Calculations on the (110) face of InAl$_{2}$N$_{3}$ [Cmc2$_{1}$, #36] with DFT (r2SCAN) yield a specific surface energy of 1.9 J m⁻².
Calculations on arsenic on the selenium site in Zn$_{3}$Se$_{2}$Te [Imm2, #44] (1/10 substitution) with DFT (LDA) (remark: doubtful: it includes the strain energy of another functional's geometry) yield a substitutional energy of 1.8 eV.
Calculations on LiMgP [P6$_{3}$mc, #186] with DFT (r2SCAN) yield a net spin moment of 0.0 μB per atom.
Calculations on NaPuGe2Br8 [P2/m] with r2SCAN+rVV10 shifted to the HSE06 gap yield a refractive index at 589 nm in a direction 38° from the a axis of 2.09, an index of refraction for b-polarized light (589 nm) of 2.10 and a refractive index (589 nm, 38° from c) of 2.15.
With DFT (r2SCAN), we obtain for YCo$_{2}$GeC [Cmcm, #63] a formation energy per atom of -0.4 eV atom⁻¹.
Calculations on the Ag (110)/Sr$_{2}$Ta$_{2}$O$_{7}$ (010) interface with r2SCAN+rVV10 with HSE06 band edges (remark: this method failed a lab check: a barrier's change between two metals on one substrate) yield a Schottky barrier Φ$_{n}$ of 0.349 eV and a Schottky barrier Φ$_{p}$ of 4.01 eV.
Calculations on Cu$_{5}$AlGe [P4/mmm, #123] with DFT (r2SCAN) yield a volume of 13 Å³ per atom.
With DFT (r2SCAN), we obtain for La$_{2}$AgS$_{4}$ [P2$_{1}$/c, #14] a mean onsite force constant of the silver atoms of 72 N/m, a mean onsite force constant of the lanthanum atoms of 108 N/m and a mean onsite force constant of the sulfur atoms of 106 N/m.
With r2SCAN+U, we obtain for BaCa$_{2}$CoF$_{8}$ [P2/m, #10] a B/G of 2.70, a longitudinal wave speed c$_{L}$ of 5.29 km s⁻¹, a shear-wave speed c$_{s}$ of 2.63 km s⁻¹, an average sound velocity of 2.96 km s⁻¹, a Debye temperature θ$_{D}$ of 363 K and a lower limit of lattice thermal conductivity of 1.0 W m⁻¹ K⁻¹.
With DFT (r2SCAN), we obtain for ordered SrMg$_{0.5}$Zn$_{3.5}$ [P-4m2, #115] a real part of the dielectric constant at a wavelength of 633 nm of -15 and an imaginary part of the relative permittivity at 633 nm of 11.
Calculations on Fe$_{3}$Co$_{2}$ [I4/mmm, #139] with DFT (r2SCAN) yield an EFG V$_{zz}$ (Co) of 0.01 ×10²¹ V/m².
With DFT (r2SCAN), we obtain for CaCoN [P4$_{2}$/mmc, #131] (300 K) a median velocity of phonons carrying heat along the worst-conducting direction of 2.1 km s⁻¹ and a κ-weighted median phonon lifetime for transport along the least conductive direction of 17 ps.
Calculations on ZrMo$_{2}$O$_{8}$ (zirconium molybdate) [C2/m, #12] with PET-MAD-S 1.6+D3(BJ) (machine-learned potential) yield a volume of 15 Å³ per atom. In experiments on ZrMo2O8 (C2/c), the volume is 13.00 Å³/atom (diffraction).
With PET-MAD-S 1.6 (machine-learned potential), we obtain for Al$_{5}$N$_{3}$P$_{2}$ [R3m, #160] a formation energy per atom of -0.9 eV atom⁻¹.
With r2SCAN+rVV10, we obtain for the (11-20) face of CdIn$_{4}$P$_{4}$Se [R3m, #160] (outermost layer CdIn$_{4}$P$_{4}$Se, subsurface CdIn$_{4}$P$_{4}$Se) a theoretical surface electronic gap of 0.89 eV.
With DFT (r2SCAN), we obtain for titanium dioxide-II a volume of 10 Å³ per atom. Experimentally, TiO2 (P42/mnm) has a volume of 10.40 Å³/atom (diffraction).
Calculations on Ba2Pt6SnGe [C2/m] with DFT (r2SCAN) yield a volume of 23 Å³ per atom.
With DFT (r2SCAN), we obtain for TaPd5Pt2 [Pbam] an imaginary part of the interband dielectric function at 3 eV of 19 and an imaginary part of the interband dielectric function at 5 eV of 5.9.
Calculations on the (100) surface of Y5Bi4Se [I4/m] (19.4 Å film) with r2SCAN+D3(BJ)-ATM+SOC yield a theoretical bandgap of 0.0 eV.
Calculations on Na$_{6}$H$_{5}$F [C2/m, #12] with DFT (r2SCAN) yield a ⟨V$_{Bader}$⟩(Na) of 9.4 Å³, a ⟨V$_{Bader}$⟩(H) of 17.3 Å³ and a ⟨V$_{Bader}$⟩(F) of 17.9 Å³.
Calculations on fluorine on the sulfur site in ordered W$_{0.5}$Mo$_{0.5}$S$_{2}$ [Cmm2, #35] (crystallographic site 4e, x/a = 0, y/b = 0.12, z/c = 0.33) with hybrid DFT (HSE06) yield an ε(+1/0) − E$_{v}$ of 0.65 eV and an E$_{c}$ − ε(+1/0) of 0.89 eV.
Calculations on ScInF6 [R-3] (at 300 K) with DFT (r2SCAN) yield a frequency at which the normalised accumulated lattice thermal conductivity reaches 50% of 60 cm^-1 and a frequency at which the normalised accumulated lattice thermal conductivity reaches 90% of 234 cm^-1.
With r2SCAN+U, we obtain for Na2FeIrO6 [Cm] a stiffness matrix element C$_{46}$ of 9.7 GPa.
With DFT (r2SCAN), we obtain for BaPd(SeO3)2 [C2/c] an EFG V$_{zz}$ (Ba) of 5.04 ×10²¹ V/m², a η of the EFG at Ba of 0.63, a Ba quadrupolar coupling constant C$_{Q}$ (absolute value) of 28.8 MHz, a highest pure quadrupole resonance frequency of barium of 15.3 MHz, an EFG V$_{zz}$ (Se) of -34.1 ×10²¹ V/m² and a η of the EFG at Se of 0.12.
With r2SCAN+rVV10, we obtain for C$_{9}$H$_{8}$N$_{2}$O [P-1, #2] an E_above_hull of 180 meV per atom, a crystal binding energy relative to isolated atoms of 5.15 eV atom⁻¹ and a D$_{calc}$ of 1.47 g/cm3.
With DFT (r2SCAN), we obtain for Zr$_{4}$Ti$_{2}$In$_{3}$N$_{3}$ [C2/c, #15] a worst-axis resistivity scaling figure of merit ρ$_{0}$ × λ of 23.8 ×10⁻¹⁶ Ω m².
Calculations on neutral magnesium on the nickel site in MgRh$_{2}$Ni [I-4m2, #119] (32 atoms per supercell, pure elements as reference) with DFT-PBEsol yield an energy of formation of 0.0 eV.
Calculations on Zn$_{2}$(O$_{2}$)F$_{4}$ [C2/m, #12] with r2SCAN+rVV10 yield a conduction-band effective mass along a of 3.5 m₀ and an effective mass of electrons along the crystallographic b axis of 7.9 m₀.
Calculations on KGd(BH$_{4}$)$_{4}$ [P2$_{1}$/c, #14] with DFT (r2SCAN) yield a m$_{e}$* (DOS) of 30 m₀, a N$_{C}$ (300 K) of 4.2e+21 cm^-3, an energy separation to the next conduction band of the same spin of 0.00 eV, an exchange splitting between the conduction band minima of the two spin channels of 0.77 eV, a hole eff. mass of 1.8 m₀ and an effective hole mass for density of states calculations of 1.2 m₀.
With r2SCAN+rVV10, we obtain for a neutral hydrogen interstitial defect in MnPd$_{14}$Ga [P4/mmm, #123] (periodic cell with 32 atoms) a density of states within about 0.4 eV of the Fermi energy of 0.992 states/eV per atom, a DOS spin polarization near E$_{F}$ of -10.90 %, a total magnetization of the cell of 13.38 Bohr magnetons and a largest local magnetic moment (spin contribution) of 4.259 Bohr magnetons.
With DFT (r2SCAN), we obtain for Er$_{2}$Cu(SO$_{4}$)$_{2}$(TeO$_{3}$)$_{2}$ [P-1, #2] an rms vibrational amplitude of O in the a direction at 298 K of 0.103 angstrom, an rms vibrational amplitude of O in the b direction at 298 K of 0.103 angstrom and an rms displacement of O along c at 298 K of 0.102 angstrom.
Calculations on YLuTa$_{2}$O$_{8}$ [C2, #5] with r2SCAN+D3(BJ) yield an ε$_{s}$ of 19.